Computed values

Compound; System; Theory; Electronic heat capacity coefficient γ [mJ/(mol K²)]; measured
layered perovskite Sr2MoO4; sheared by +2.4% between the [110] and [001] axes; PBEsol+DMFT; 11.998; Sr2MoO4 (I4/mmm): Sommerfeld coefficient 11.97 mJ/(mol K²) (below 10 K, by heat-pulse calorimetry, on a polycrystal)